Laboratory data

composition, source, volume of the unit cell [Å³]
"TbSi2Ni (Cmcm, Z = 4, diffraction)", experimental, 259.8
"Mn15Si26 (tetragonal, I-42d, 164 atoms per cell)", experimental, 1998
"Nd4Au2O9 (Pbcn, Z = 4, diffraction)", experimental, 872.3
"RbAuF4 (I4/mcm, 24 atoms per cell, powder diffraction)", experimental, 452.6